formula; space group; system; method; result; experiment
ZrTe (zirconium monotelluride); P-6m2; -; DFT (PBEsol); "wavenumber of the lowest-lying optical phonon at the Brillouin zone centre (negative if imaginary) 207.6 cm⁻¹; α_V/3 (300 K) 8.284 ×10⁻⁶ K⁻¹; Grüneisen γ(300 K) 1.497; constant-pressure heat capacity at 300 K 48.20 J/(mol K); entropy (298.15 K) 68.26 J/(mol K)"; -
TaPdPt2; I4/mmm; -; PBEsol, quasi-harmonic to first order, at constant pressure, with the electrons' part, if any; molar heat capacity C_p at 300 K using the PBEsol functional 98.8 J/(mol K); -
RbBeAs; C2/m; -; PBEsol, harmonic; "ω_upper/ω_lower for the first phonon band gap (PBEsol, 1 if none) 1.26; E_ZPE from PBEsol phonons 40.7 meV atom⁻¹; vibrational entropy at 298 K (PBEsol) 108.0 J/(mol K)"; -
Zr3Mo2S10; P312; -; r²SCAN+rVV10, harmonic, at constant volume; C_V(298 K) from r2SCAN harmonic phonons 327 J/(mol K); -
SmBN2; R-3m; -; PET-OMat, quasi-harmonic to first order, at constant pressure, on a structure that the potential relaxed and DFT didn't; molar heat capacity C_p at 300 K using a machine-learning force field 70.4 J/(mol K); -
rock-salt potassium fluoride (KF); -; -; DFT (PBEsol); "α_V/3 (300 K) 33.48 ×10⁻⁶ K⁻¹; Grüneisen γ(300 K) 1.619; constant-pressure heat capacity at 300 K 49.54 J/(mol K); entropy (298.15 K) 66.56 J/(mol K)"; linear thermal expansion coefficient = 34.8 10⁻⁶/K (300 K), Grüneisen parameter = 1.45 (298 K, thermal expansion), heat capacity = 49 J/(mol K) (298 K), standard entropy = 66.57 J/(mol K) (298 K)
Y7ScO12; R-3; -; r²SCAN, harmonic, at constant volume; C_V(298 K) from r2SCAN harmonic phonons 398 J/(mol K); -
CoTi2S4; Fd-3m; -; PBEsol, quasi-harmonic to first order, at constant pressure, with the electrons' part, if any; molar heat capacity C_p at 300 K using the PBEsol functional 159.6 J/(mol K); -
DyTaOs2; Fm-3m; -; PBEsol, quasi-harmonic to first order, at constant pressure; molar heat capacity C_p at 300 K using the PBEsol functional 97.6 J/(mol K); -
Ni3Al7; Im-3m; -; PBEsol, quasi-harmonic to first order, at constant pressure; molar heat capacity C_p at 300 K using the PBEsol functional 227 J/(mol K); -
CaNbN2; R-3m; -; PBEsol, quasi-harmonic to first order, at constant pressure; molar heat capacity C_p at 300 K using the PBEsol functional 82.4 J/(mol K); -
face-centered cubic palladium (Pd); -; -; DFT (PBEsol); "α_V/3 (300 K) 10.30 ×10⁻⁶ K⁻¹; Grüneisen γ(300 K) 2.209; constant-pressure heat capacity at 300 K 25.60 J/(mol K); entropy (298.15 K) 35.89 J/(mol K)"; linear thermal expansion coefficient = 11.1 10⁻⁶/K (fcc, 293 to 373 K), Grüneisen parameter = 2.23 (fcc), heat capacity = 6.21 cal/(mol K) (fcc), standard entropy = 37.71 J/(mol K) (298 K)
SrPd2Si2; I4/mmm; -; PBEsol, quasi-harmonic to first order, at constant pressure; molar heat capacity C_p at 300 K using the PBEsol functional 121.0 J/(mol K); -
rock-salt yttrium monosulphide (YS); -; at 1.5 GPa; DFT (PBEsol); "α_V/3 (300 K) 10.02 ×10⁻⁶ K⁻¹; Grüneisen γ(300 K) 1.746; constant-pressure heat capacity at 300 K 46.68 J/(mol K); entropy (298.15 K) 58.60 J/(mol K)"; -
hexagonal close-packed technetium (Tc); -; -; DFT (PBEsol); "α_V/3 (300 K) 7.033 ×10⁻⁶ K⁻¹; linear thermal expansion coefficient perpendicular to the c axis at 300 K 7.402 ×10⁻⁶ K⁻¹; c-axis coefficient of thermal expansion (CTE) at 300 K 6.295 ×10⁻⁶ K⁻¹; Grüneisen γ(300 K) 2.415; constant-pressure heat capacity at 300 K 24.65 J/(mol K); entropy (298.15 K) 32.55 J/(mol K)"; linear thermal expansion coefficient = 8.06 10⁻⁶/K (hcp), linear thermal expansion coefficient = 7.06 10⁻⁶/K (hcp, along c), heat capacity = 23.8 J/(mol K) (298 K)
rock-salt SrTe; Fm-3m; -; DFT (PBEsol); "α_V/3 (300 K) 15.31 ×10⁻⁶ K⁻¹; Grüneisen γ(300 K) 1.458; constant-pressure heat capacity at 300 K 49.92 J/(mol K); entropy (298.15 K) 91.74 J/(mol K)"; -
rock-salt AgBr; Fm-3m; at 4 GPa; PET-OMAD-S (machine-learned potential); "α_V/3 (300 K) 12.88 ×10⁻⁶ K⁻¹; Grüneisen γ(300 K) 1.480; constant-pressure heat capacity at 300 K 49.80 J/(mol K); entropy (298.15 K) 99.42 J/(mol K)"; "AgBr (Fm-3m) at ambient pressure: Grüneisen parameter = 2.1 (from thermal expansion, compressibility and heat capacity), heat capacity = 55 J/(mol K) (273 K), standard entropy = 107.1 J/(mol K) (298.15 K); AgBr (NaCl type, Fm-3m) at ambient pressure: linear thermal expansion coefficient = 35 10⁻⁶/K"
Hf3ZrC4; Pm-3m; -; DFT (PBEsol); "α_V/3 (300 K) 5.366 ×10⁻⁶ K⁻¹; Grüneisen γ(300 K) 1.596; constant-pressure heat capacity at 300 K 151.44 J/(mol K); entropy (298.15 K) 149.12 J/(mol K)"; -
Mo (molybdenum); Im-3m; -; DFT (PBEsol); "α_V/3 (300 K) 4.987 ×10⁻⁶ K⁻¹; Grüneisen γ(300 K) 1.646; constant-pressure heat capacity at 300 K 23.80 J/(mol K); entropy (298.15 K) 28.84 J/(mol K)"; linear thermal expansion coefficient = 4.8 10⁻⁶/K (bcc, 273 to 373 K), Grüneisen parameter = 1.63 (298 K, heat capacity taken from Debye model, expansion and bulk modulus), heat capacity = 24.1 J/(mol K), standard entropy = 6.83 cal/(mol K) (298 K, low-temperature calorimetry)
Rb2KBi; P6_3/mmc; temperature: 600; self-consistent phonons (a learned potential corrected by r²SCAN+rVV10, on DFT's structure as the potential relaxed it when warm); "minimum static SCPH frequency in the supercell at 600 K with a machine-learned potential corrected to r2SCAN 12 cm⁻¹; static frequency of the softest cell-doubling mode at 600 K (SCPH, r2SCAN-corrected potential) 15 cm⁻¹; static-limit frequency of the softest q = 0 optical phonon at 600 K from SCPH with a machine-learned force field corrected to r²SCAN 25 cm⁻¹; degree of anharmonicity at 600 K (SCPH, machine-learned potential corrected to r2SCAN+rVV10) 0.45; F_vib(600 K, SCPH, r2SCAN-corrected MLIP) -306.4 meV atom⁻¹; SCPH phonon entropy S_ph(600 K) from an ML potential with an r²SCAN correction 296.8 J/(mol K)"; -
Ga4SbN3; P-43m; -; PET-OMAD-S (machine-learned potential); "α_V/3 (300 K) 7.042 ×10⁻⁶ K⁻¹; Grüneisen γ(300 K) 1.062; constant-pressure heat capacity at 300 K 169.04 J/(mol K); entropy (298.15 K) 197.52 J/(mol K)"; -
CsYO2; P6_3/mmc; temperature: 300; self-consistent phonons (a learned potential corrected by r²SCAN, on DFT's structure as the potential relaxed it when warm); "SCPH phonon entropy S_ph(300 K) from an ML potential with an r²SCAN correction 112.8 J/(mol K); lowest temperature of dynamical stability from SCPH with an r2SCAN-corrected MLIP 0.0 K"; -
Li3In; Fm-3m; -; r²SCAN, quasi-harmonic to first order, at constant pressure, with the electrons' part, if any; r2SCAN-calculated heat capacity Cp at 300 K 93.6 J/(mol K); -
B2 YAu; Pm-3m; -; DFT (PBEsol); "α_V/3 (300 K) 13.46 ×10⁻⁶ K⁻¹; Grüneisen γ(300 K) 2.100; constant-pressure heat capacity at 300 K 51.10 J/(mol K); entropy (298.15 K) 101.94 J/(mol K)"; -